Computed values

We ran PBEsol on SrB2O4 (space group Pbcn, #60) and found that its volume is 12.2 Å³ per atom. In experiments on it, the volume is 12.26 Å³/atom (293 K, diffraction). We ran HSE06 on FrCuPuS3 (space group Cmcm, #63) and found that its computed least direct gap is 1.55 eV.